Simulation summary

Calculations on CdTiO3 [Pmc21] with r2SCAN yield a volume of 11.1 Å³/atom. In the lab, CdTiO3 (Pna21) shows a volume of 11.03 Å³/atom (diffraction).

With r2SCAN, we obtain for RbHg2ScTe4 [I222, #23] a volume of 40.0 Å³/atom.

Calculations on NbCrTi4Si2C8 [Pm] with PET-OMat-S (machine-learned potential) yield a volume of 12.3 Å³/atom.

Calculations on NaOsSiO5 [C2/c] with r2SCAN yield a volume of 11.5 Å³/atom.

Calculations on Fe6O [P-31m, #162] with r2SCAN yield a volume of 11.6 Å³/atom.

Calculations on Rb2NaIn3Te6 [Fmmm, #69] with r2SCAN+rVV10 yield a volume of 34.2 Å³/atom.

With r2SCAN, we obtain for Y6Ni2Al [Immm, #71] a volume of 25.1 Å³/atom.

With SevenNet-0 (machine-learned potential), we obtain for SrGaNbO5 [C2/c, #15] a volume of 14.2 Å³/atom.

Calculations on YAgW2O8 [C2/m, #12] with HSE06 yield a volume of 12.8 Å³/atom.

With WC, we obtain for Mg3SnSTe3 [Cm, #8] a volume of 25.8 Å³/atom.

Calculations on CaCu4Zn4 [I4/m] with r2SCAN yield a volume of 16.2 Å³/atom.

Calculations on Ag [Fm-3m, #225] with HSE06 yield a volume of 17.7 Å³/atom. As measured, Ag (Fm-3m) has a volume of 16.87 Å³/atom (diffraction).

Calculations on Sr2CoZnO2Se2 [P3m1, #156] (uniaxial strain ε = -0.5% along [11-20]) with CHGNet 0.3.0+D3(BJ) (machine-learned potential) (remark: not the ground state) yield a volume of 20.1 Å³/atom.

With LDA, we obtain for Sn3Ge5 [Pmm2, #25] a volume of 25.8 Å³/atom.

Calculations on Mg2GeO4 [I4/mmm, #139] with LDA yield a volume of 10.1 Å³/atom. Experiment gives Mg2GeO4 (Fd-3m) a volume of 10.01 Å³/atom (diffraction).

Calculations on C15H11BrO3S [P-1, #2] with r2SCAN+rVV10 yield a volume of 10.4 Å³/atom.

Calculations on Hg4SSe3 [Amm2] with PBEsol yield a volume of 28.1 Å³/atom.

With optB86b-vdW, we obtain for In3Se4 [R-3m, #166] a volume of 25.4 Å³/atom.

With r2SCAN+rVV10, we obtain for CdAs2 [Pna21, #33] a volume of 27.1 Å³/atom.

With r2SCAN+rVV10, we obtain for C13H10N4O4 [P-1, #2] a volume of 9.7 Å³/atom.

Calculations on La3Cu [Pnma, #62] (+1.5% (001) biaxial strain) with r2SCAN yield a volume of 32.0 Å³/atom.

With r2SCAN, we obtain for YCu3Ti4O12 [Im-3, #204] a volume of 10.2 Å³/atom.

With PBE+D3, we obtain for wurtzite ZnO [P63mc] a volume of 12.1 Å³/atom. When it is measured, the volume is 11.90 Å³/atom (298 K, diffraction).

With r2SCAN+rVV10, we obtain for Sr3Mg2Sb4 [C2/m, #12] a volume of 31.7 Å³/atom.

Calculations on Cu3B7O13Cl [F-43c] with r2SCAN+U yield a volume of 8.8 Å³/atom.

With BEEF-vdW, we obtain for Ag4Al3 [Immm, #71] (-2% (001) biaxial strain) a volume of 16.9 Å³/atom.

Calculations on RuNiCuAl3 [Amm2, #38] with HSE06 yield a volume of 13.1 Å³/atom.

Calculations on Sr5(O2)(PO4)3 [P63/m, #176] with r2SCAN yield a volume of 13.7 Å³/atom.

Calculations on Cr4Mo3 [C2/m, #12] (+0.75% (001) biaxial strain) with r2SCAN yield a volume of 13.4 Å³/atom.

Calculations on Ca2Ag3F7 [Cmc21, #36] with r2SCAN yield a volume of 15.2 Å³/atom.

Calculations on CaLaSi2 [Cmcm, #63] with r2SCAN yield a volume of 24.9 Å³/atom.

With WC, we obtain for Li2SiS3 [Cmc21, #36] (under 4 GPa pressure) a volume of 17.9 Å³/atom.